DFT results

C15H17NO2 (P-1) by r2SCAN+rVV10 → ΔE_hull 147 meV/atom, cohesive energy 4.91 eV per atom, density 1.35 g/cc
ScMgAuIn (F-43m) by DFT (r2SCAN) → CIELAB lightness L* 72, color coordinate a* 2, colour coordinate b* -10, CIELAB chroma 10
IrPdSi (Pnma) by DFT (r2SCAN) → ρ × λ (worst axis) 24.3 ×10⁻¹⁶ Ω m²
In2MgRh3 (P-3m1), (10-10) slab, slab thickness = 11.6 Å by MACE-MPA-0 (machine-learned potential) → E_surf 1.6 J/m²
N (P63/mmc), +2% biaxial strain in the (0001) plane by rev-vdW-DF2 (remark: doubtful: two programs disagree under rev-vdW-DF2) → V/N 23 Å³ per atom
Ru3W (P63/mmc) by DFT-PBEsol → electron-phonon resistivity at 300 K 23 μΩ cm
Mn3C2 (R-3c) by DFT (r2SCAN) → Fermi-level density of states 0.24 per eV per atom
ILaN2Sn (P21/m), under 2 GPa by DFT (r2SCAN) → lowest zone-center optical phonon frequency (negative if imaginary) 55.77 cm^-1
GeS (P21/m) by r2SCAN+rVV10 → V/N 21 Å³ per atom; vs experiment: GeS (Pnma): volume = 20.54 Å³/atom (diffraction)
Bi3GaZr5 (P63/mcm) by DFT (r2SCAN) → Im ε_inter at ħω = 0.5 eV 63, Im ε_inter at ħω = 0.75 eV 54, Im ε_inter at ħω = 1 eV 42, Im ε_inter at ħω = 1.25 eV 33, Im ε_inter at ħω = 1.5 eV 29, Im ε_inter at ħω = 2 eV 19
CaF5Ga (C2/c), at T = 300 K by DFT (r2SCAN) → phonon thermal conductivity (κ_ph) 2.6 W m⁻¹ K⁻¹, phonon thermal conductivity of the isotopically pure crystal 2.6 W m⁻¹ K⁻¹, lattice thermal conductivity including grain-boundary scattering (100 nm grains) 2.4 W m⁻¹ K⁻¹, lattice thermal diffusivity (D_lat) 1.0 mm²/s, C_V/V 2.49 MJ/(m³ K), heat-capacity-weighted anharmonic linewidth-to-frequency ratio in percent 6.1
Al4Gd4O11 (Pm) by r2SCAN and PBEsol (remark: signs depend on the cell's orientation) → piezoelectric stress constant (e11) 0.25 C m⁻², piezoelectric stress constant (e12) 0.23 C m⁻², piezoelectric stress constant (e13) 0.30 C m⁻², piezoelectric stress constant (e15) 0.35 C m⁻², piezoelectric stress constant (e24) 0.27 C m⁻², piezoelectric stress constant (e26) -0.34 C m⁻²
Br5CuFeTl (C2/c) by r2SCAN+U+rVV10 → ΔE_hull 65 meV/atom, density 5.16 g/cc, formation energy with SOC -0.635 eV per atom
TaPO5 (P4/nmm), on the lattice of TaSbO5 by DFT (r2SCAN) → lowest zone-center optical phonon frequency (negative if imaginary) 81.55 cm^-1, mean high-frequency relative permittivity 3.933, zero-frequency electronic refractive index (directional average) 1.983, birefringence (n_e − n_o) 0.034
Ge2MnZr6 (P-62m) by DFT (r2SCAN) → Curie point 286 K
O13Ti8 (R-3) by r2SCAN+U → total magnetic moment per atom 0.0 μB per atom